formula, space group, case, method, result, experimental value
HfNa₈Sb₄, Fd3̄m, -, r²SCAN+rVV10, isochoric heat capacity (50 K) 142 J/(mol K); isochoric heat capacity (100 K) 248 J/(mol K); isochoric heat capacity (200 K) 302 J/(mol K); isochoric heat capacity (298 K) 313 J/(mol K); isochoric heat capacity (600 K) 321 J/(mol K); isochoric heat capacity (1000 K) 324 J/(mol K), -
Ca₂LaSe₃, Immm, -, r²SCAN+rVV10, energy above hull 53 meV/atom; cohesive energy 5.06 eV/atom; states at Fermi level 0.34 per eV per atom; unenhanced Sommerfeld coefficient 4.74 mJ/(mol K²); density 4.75 g/cm³, -
B₁₄CaMg, Imma, -, r²SCAN, isochoric heat capacity (50 K) 6 J/(mol K); isochoric heat capacity (100 K) 32 J/(mol K); isochoric heat capacity (200 K) 114 J/(mol K); isochoric heat capacity (298 K) 197 J/(mol K); isochoric heat capacity (600 K) 325 J/(mol K); isochoric heat capacity (1000 K) 370 J/(mol K), -
Zr5TiZn3, P63/mcm, -, r²SCAN, energy above hull 41 meV/atom; cohesive energy 4.35 eV/atom; states at Fermi level 0.57 per eV per atom; unenhanced Sommerfeld coefficient 12.15 mJ/(mol K²); density 6.60 g/cm³, -
S₄ScY₃, Pm3̄m, -, r²SCAN, mean linear thermal expansion coefficient at 300 K 12.46 10⁻⁶/K; mean Grüneisen parameter at 300 K 1.996; heat capacity at constant pressure at 300 K 189.28 J/(mol K); entropy at 298.15 K 241.04 J/(mol K), -
AsCu₃SSe₃, Cm, -, r²SCAN, vibrational entropy (50 K) 39.2 J/(mol K); vibrational entropy (100 K) 109.6 J/(mol K); vibrational entropy (200 K) 218.4 J/(mol K); vibrational entropy (298 K) 292.0 J/(mol K); vibrational entropy (600 K) 427.2 J/(mol K); vibrational entropy (1000 K) 528.8 J/(mol K), -
BaCuCrTe3, Cmcm, -, r²SCAN+rVV10, energy above hull 58 meV/atom; cohesive energy 3.81 eV/atom; states at Fermi level 0.18 per eV per atom; unenhanced Sommerfeld coefficient 2.52 mJ/(mol K²); density 6.44 g/cm³; formation energy with spin-orbit coupling -0.870 eV/atom, -
BiEu₂H, P4/nmm, -, r²SCAN+rVV10, energy above hull 0.0 meV/atom; cohesive energy 3.42 eV/atom; states at Fermi level 0.35 per eV per atom; unenhanced Sommerfeld coefficient 3.28 mJ/(mol K²); density 8.39 g/cm³; formation energy with spin-orbit coupling -0.991 eV/atom, -
Co₂CrRh, I4̄m2, -, r²SCAN, energy above hull 124 meV/atom; cohesive energy 4.55 eV/atom; states at Fermi level 0.72 per eV per atom; unenhanced Sommerfeld coefficient 6.84 mJ/(mol K²); density 9.25 g/cm³, -
MoAs₂ (molybdenum diarsenide), Cmc2₁, "(001)-plane biaxial strain: +2%, cell clamped out of plane", PBEsol+DMFT, electronic heat capacity coefficient γ 1.935 mJ/(mol K²), -
Ba2MgAu3Zn4, P-4m2, -, r²SCAN, energy above hull 70 meV/atom; cohesive energy 2.65 eV/atom; states at Fermi level 0.45 per eV per atom; unenhanced Sommerfeld coefficient 10.7 mJ/(mol K²); density 8.30 g/cm³; formation energy with spin-orbit coupling -0.464 eV/atom, -
anticotunnite dimagnesium germanide (Mg2Ge), -, -, GGA-PBEsol, lowest optical phonon at the zone centre (negative if imaginary) 60.67 cm⁻¹; mean linear thermal expansion coefficient at 300 K 20.18 10⁻⁶/K; mean Grüneisen parameter at 300 K 1.693; heat capacity at constant pressure at 300 K 72.69 J/(mol K); entropy at 298.15 K 97.74 J/(mol K), "Mg2Ge (Fm-3m): linear thermal expansion coefficient = 15 10⁻⁶/K (300 K, quoted from Chung et al.), Grüneisen parameter = 1.46 (polycrystal, 295 K, macroscopic value from thermal expansion and calorimetry), heat capacity = 16.62 cal/(mol K) (298 K), standard entropy = 20.67 cal/(mol K) (298 K)"
Nb3Se2, I4/mmm, -, PBEsol+DMFT, electronic heat capacity coefficient γ 5.120 mJ/(mol K²), -
AlCa₂O₆Sb, P2₁/c, -, r²SCAN, isochoric heat capacity (50 K) 16 J/(mol K); isochoric heat capacity (100 K) 65 J/(mol K); isochoric heat capacity (200 K) 145 J/(mol K); isochoric heat capacity (298 K) 187 J/(mol K); isochoric heat capacity (600 K) 230 J/(mol K); isochoric heat capacity (1000 K) 242 J/(mol K), -
CoNiPt₂, Pmmm, Pmmm atomic arrangement with 50% mixed pairs, PBEsol+DMFT, electronic heat capacity coefficient γ 50.16 mJ/(mol K²), -
Ba₂ClCo₂F₇, P2₁/m, -, r²SCAN+U, vibrational entropy (50 K) 35 J/(mol K); vibrational entropy (100 K) 113 J/(mol K); vibrational entropy (200 K) 252 J/(mol K); vibrational entropy (298 K) 354 J/(mol K); vibrational entropy (600 K) 552 J/(mol K); vibrational entropy (1000 K) 702 J/(mol K), -